Simulation summary

Calculations on CuGaNiZn in P4mm, tetragonal with r2SCAN yield an imaginary part of the interband dielectric function at 0.5 eV of 34, an imaginary part of the interband dielectric function at 0.75 eV of 35, an imaginary part of the interband dielectric function at 1 eV of 13, an imaginary part of the interband dielectric function at 1.25 eV of 6.4, an imaginary part of the interband dielectric function at 1.5 eV of 5.9 and an imaginary part of the interband dielectric function at 2 eV of 7.9.

Calculations on LuSn6V6 in P6/mmm, hexagonal with r2SCAN yield a D(E_F) of 0.30 per eV per atom.

With r2SCAN + SOC, we obtain for Fe2Pt9Zn in P4/mmm, tetragonal a Fe orbital moment for magnetization along the c axis of 0.039 Bohr magnetons and a Fe orbital moment for magnetization along the b axis of 0.048 Bohr magnetons.

Calculations on Ca2Ir3Np in R-3m, rhombohedral with r2SCAN yield a wavelength of the reflectance dip of 630 nm and a reflectivity at the bottom of the spectral dip of 50 %.

With r2SCAN, we obtain for GdO9Ta3 in Pnma, orthorhombic a bulk/shear modulus ratio of 1.71, a longitudinal elastic wave velocity (v_l) of 6.01 km/s, a transverse acoustic velocity of 3.44 km/s, an average acoustic velocity of 3.83 km/s, a Debye temperature of 501 K and an amorphous limit of the lattice thermal conductivity of 1.4 W/m·K.

With HSE06, we obtain for a vacancy on the silicon sublattice in CdCu2S4Si in Pmn21, orthorhombic a (2+/1+) charge transition level above the VBM of 0.39 eV, a (2+/1+) charge transition level below the CBM of 1.94 eV, a (2-/3-) charge transition level above the VBM of 1.76 eV, a (2-/3-) charge transition level below the CBM of 0.57 eV, a (3-/4-) charge transition level above the VBM of 2.26 eV and a (3-/4-) charge transition level below the CBM of 0.07 eV.

With r2SCAN, we obtain for HfSc5 in Amm2, orthorhombic an on-site magnetic moment m_Hf of 0.06 Bohr magnetons.

Calculations on thallium bismuth sulfide in R-3m, rhombohedral with HSE06 + SOC yield an intrinsic σ/τ at 300 K of 0.0025 ×10¹⁸ per Ω m s, an intrinsic σ/τ at 600 K of 0.097 ×10¹⁸ per Ω m s and an intrinsic σ/τ at 900 K of 0.49 ×10¹⁸ per Ω m s.

With r2SCAN, we obtain for B2Co2Er in I4/mmm, tetragonal a worst-axis ρ_0λ of 17.0 ×10⁻¹⁶ Ω m².

With r2SCAN, we obtain for Ca2O6RhSr in P21/c, monoclinic a rigidity modulus of 51.8 GPa, a Young's modulus of elasticity of 134 GPa, a Poisson's ratio ν of 0.29, a calculated density of 4.50 g/cc, a K of 105 GPa and an A^U of 0.27.

Calculations on Cl4Cs2Mg in Pnma, orthorhombic with r2SCAN+rVV10 yield a mean net atomic charge of Cs from Bader analysis of 0.88 e, a mean net atomic charge of Mg from Bader analysis of 1.71 e and a mean net atomic charge of Cl from Bader analysis of -0.87 e.

With r2SCAN+D4, we obtain for H2KN in P21/m, monoclinic a lowest zone-centre optic mode frequency (negative when imaginary) of 79.27 cm-1, an average ε_∞ of 2.556 and a static refractive index n(0) averaged over directions of 1.599.

Calculations on Hf2N in P42/mnm with r2SCAN yield an average volume per atom of 15.4 A^3/atom.

With DD-RSH-CAM, we obtain for nitrogen incorporated on the oxygen sublattice in O6SbScTi in P-31c, trigonal a (0/1-) charge transition level above the VBM of 3.22 eV and a (0/1-) charge transition level below the CBM of 2.56 eV.

With PBEsol, we obtain for a neutral vacancy on the gold sublattice in AuSr2 in Pnnm, orthorhombic (24-atom supercell) a DOS within ~0.4 eV of E_F of 0.703 states/eV per atom.

Calculations on CdCl8Li3Na3 in R-3m, rhombohedral with r2SCAN shifted to the HSE06 gap yield a photon energy hν at the 1 per micron onset of direct absorption of 5.95 eV, a calculated absorption onset relative to the band gap of 0.32 eV, a photon energy hν at the 10 per micron onset of direct absorption of 6.66 eV, an α_dir(589 nm) of 0.00 per μm and an ideal solar cell efficiency for a 0.5 μm thick absorber with direct absorption only of 0.0 %.

With r2SCAN, we obtain for AlBiO3 in R-3c, rhombohedral an energy above hull (E_hull) of 83 meV per atom, a cohesion energy of 5.11 eV atom⁻¹, a calculated density of 8.77 g/cc and a formation energy per atom including spin-orbit coupling of -2.132 eV atom⁻¹. In the lab, AlBiO3 (perovskite, R3c) shows a density of 8.201 g/cm³ (from unit-cell volume).

With r2SCAN, we obtain for BaPd in Cmcm, orthorhombic a single-crystal elastic constant C44 of 20.0 GPa, a single-crystal elastic constant C55 of 15.7 GPa and a single-crystal elastic constant C66 of 14.7 GPa.

Calculations on K3CuZn2F9 in C2/m with r2SCAN+U yield an energy above hull (E_hull) of 7 meV per atom and a calculated density of 4.04 g/cc.

Calculations on AsTeU in P4/nmm, tetragonal with LDA yield a magnetization M of 0.73 μB per atom. When AsTeU (I4/mmm) is measured, the saturation moment per atom is 0.43 μB (magnetization).

Calculations on lanthanum niobate in I41/a, tetragonal with r2SCAN yield a bandgap (r2SCAN, SOC not included) of 4.68 eV. In experiments on LaNbO4 (monoclinic fergusonite, C2/c), the band gap is 4.35 eV (powder, UV-vis diffuse reflectance).

Calculations on Br10C2Ca3Pr4 in C2/m, monoclinic with HSE06 (remark: 4f levels left out) yield a calculated minimum direct band gap of 2.42 eV and a calculated E_gap with SO coupling of 2.41 eV.

Calculations on a vacancy on the titanium sublattice in tetragonal strontium titanate (growth conditions giving the lowest defect formation energy) with r2SCAN with HSE06 band edges (remark: further charges may be stable; By its imaginary polar vibration the perfect crystal would distort at 0 K, and these numbers are for the undistorted form) yield a formation energy E_f of the defect with charge +2 for a Fermi level at the top of the valence band of 3.40 eV, a formation energy E_f of the defect with charge +1 for a Fermi level at the top of the valence band of 4.31 eV, a formation energy E_f of the defect with charge 0 for a Fermi level at the top of the valence band of 5.44 eV, a formation energy E_f of the defect with charge -1 for a Fermi level at the top of the valence band of 6.77 eV, a formation energy E_f of the defect with charge -2 for a Fermi level at the top of the valence band of 8.50 eV and a formation energy E_f of the defect with charge -4 for a Fermi level at the top of the valence band of 9.64 eV.

With r2SCAN, we obtain for dinickel silicide in Pmmn, orthorhombic a Drude plasma frequency in the a direction of 4.5 eV, a plasma energy ħω_p in the b direction of 5.2 eV and a plasma energy along the c axis of 2.9 eV. Experimentally, Ni2Si (Pnma) has a plasma energy of 2.4 eV (optical).

With r2SCAN, we obtain for S5TiU2 in Pnma, orthorhombic an on-site magnetic moment m_U of 2.43 Bohr magnetons and an on-site magnetic moment m_Ti of 0.42 Bohr magnetons.

Calculations on a (011)-oriented surface of silver metasilicate in P212121, orthorhombic (terminated by Ag over a half layer of Ag and O) with r2SCAN yield a surface energy σ of 0.72 J m⁻².

Calculations on Sr substituting for La in La2IrIn8 in Cmmm (1 in 6) with r2SCAN yield a substitution energy E_sub of 0.87 eV.

With r2SCAN, we obtain for the 193Ir nuclear gamma resonance (NGR) spectrum of Ga4IrRh3 in P4/mmm, tetragonal an Ir isomer shift δ (vs. Ir metal) of -1.12 mm/s.

With r2SCAN+U, we obtain for Cr2Ga2NaO4 in P-3m1, trigonal a calculated density of 5.15 g/cc and a total DOS at the Fermi energy of 0.076 per eV per atom.

Calculations on B4CrHo in Pbam, orthorhombic with r2SCAN yield a V_zz(Cr) of 2.33 ×10²¹ V/m², a Cr quadrupolar asymmetry parameter η_Q of 0.61, a magnitude of the Cr quadrupole coupling constant of 8.46 MHz and a highest zero-field quadrupole resonance frequency of the Cr nuclei of 4.48 MHz.

Calculations on R-3m Sb(0001) on Pna21 ZnSiN2(010) with r2SCAN+rVV10 with HSE06 band edges (remark: this method failed a lab check: a barrier's change between two metals on one substrate) yield an n-type SBH of 2.54 eV and a p-type SBH of 2.34 eV.

With PBEsol, we obtain for ordered Hg0.375Zn0.625S0.875Se0.125 in P3m1, trigonal an E_form of -0.54 eV atom⁻¹.